- Sn3CaBr8 (R-3m): r2SCAN+rVV10 hull distance 36 meV/atom, cohesion energy 3.20 eV per atom, theoretical density 4.27 g/cm3, formation energy with SOC -1.152 eV per atom
- NiAu8 (I4/mmm): hybrid DFT (HSE06) lowest zone-center optical phonon frequency (negative if imaginary) 60.91 cm^-1
- VO2 (Fm-3m), on the lattice of WO2: DFT (PBEsol) θ_D from elastic constants 629.7 K [lab value: unstrained VO2 (phase not stated): Debye temperature 750 K (150 to 300 K, calorimetric, heat capacity)]
- PdTeO3 (P2_1/m), -0.5% (001) biaxial strain: r2SCAN+rVV10 lowest zone-center optical phonon frequency (negative if imaginary) 87.25 cm^-1
- double perovskite barium indium tantalate: hybrid DFT (HSE06) theoretical band-gap energy 5.87 eV
- DyCo3Ga2 (P6/mmm): DFT (r2SCAN) modulus of rigidity 60.0 GPa, E-modulus 157 GPa, Poisson's ratio (μ) 0.30, theoretical density 9.01 g/cm3, B 134 GPa, universal elastic anisotropy index 0.05
- ordered MgSnAs1.5P0.5 (C2): r2SCAN+rVV10 E_form -0.40 eV per atom
- rock-salt indium(III) arsenide (Fm-3m): DFT (LDA) density of states within about 0.4 eV of the Fermi energy 0.516 states/eV per atom
- MoTa2Se4S2 (P3m1): r2SCAN+rVV10 E_form -0.90 eV per atom
- OsSrLi2O6 (Fm-3m): hybrid DFT (HSE06) theoretical minimum direct band gap 1.935 eV
- PdBi2CaO6 (R3): DFT (r2SCAN) max. polar LO freq. 650 cm^-1
- Ga2Ni2Y (P4/nmm): DFT (r2SCAN) magnetic moment per atom 0.00 μ_B/atom
- TiOBr (titanium oxybromide) (Pmmn), geometry from r2SCAN+U with rVV10 dispersion: PBEsol with its own U and V theoretical band-gap energy 3.06 eV [lab value: band gap 2.0 eV (single crystal, transmittance edge)]
- Al2Pd4La3 (C2/m): DFT (r2SCAN) hyperbolic spectral bandwidth Δ(ħω) 0.00 eV, avg. Im ε_inter for λ from 800 to 2500 nm 41
- YMgBi2 (P4/nmm): r2SCAN+rVV10 per-atom electron population of the occupied Y(4d) states 2.2, centroid of the occupied Y 4d PDOS (E_F = 0) -2.60 eV, per-atom electron population of the occupied Bi(6s) states 1.7, centroid of the occupied Bi 6s PDOS (E_F = 0) -11.49 eV, per-atom electron population of the occupied Bi(6p) states 3.8, centroid of the occupied Bi 6p PDOS (E_F = 0) -3.21 eV
- HgSb2 (I4_1/amd), (110) surface, 6.2 Å thick film: DFT (r2SCAN) (remark: doubtful) density of states within about 0.2 eV of the Fermi energy 0.607 states/eV per atom
- Zr3Sc2CaN6 (C2/m): DFT (r2SCAN) modulus of rigidity 161 GPa, E-modulus 386 GPa, Poisson's ratio (μ) 0.20, theoretical density 5.54 g/cm3, B 214 GPa, universal elastic anisotropy index 0.01
- C12H20N2O2 (C2/c): hybrid DFT (HSE06) theoretical band-gap energy 3.33 eV
- RuMo2Se4 (P-1), (100) surface: DFT (r2SCAN) E_surf 0.31 J m⁻²
- ReLiRbBr6 (P-31c): r2SCAN+rVV10 m* of holes parallel to the (001) plane 5.1 mₑ, hole effective mass along the c axis 6.5 mₑ
- Cr2CuTe4 (Fd-3m), up-up-down-down spin configuration: DFT (r2SCAN) density of states within about 0.4 eV of the Fermi energy 0.334 states/eV per atom, largest atomic spin magnetic moment 2.812 μ_B, ΔE relative to the FM-initialised state 98.03 meV per Cr atom [lab value: Cr2CuTe4 (spinel, Fd-3m): ordered moment 3.1118 μB (for Cr, 4.2 K, B site)]
- POF3 (phosphorus oxyfluoride) (R3m): HSE06+D3 average volume per atom 16.6 Å^3/atom
- PtEuGe3 (I4mm): DFT (r2SCAN) abs. cross section per particle volume (small sphere in water, 400–700 nm) 13 μm²/μm³, abs. cross section per particle volume (small sphere in water, 700–1350 nm) 5.5 μm²/μm³
- ScMgLiF6 (P4_2nm): DFT (r2SCAN) magnitude of the Mg quadrupole coupling constant 2.89 MHz, highest Mg NQR frequency 0.848 MHz, principal EFG component V_zz at the Sc site 2.17 ×10²¹ V/m², EFG asymmetry parameter η at the Sc site 0.76, magnitude of the Sc quadrupole coupling constant 11.6 MHz, highest Sc NQR frequency 2.33 MHz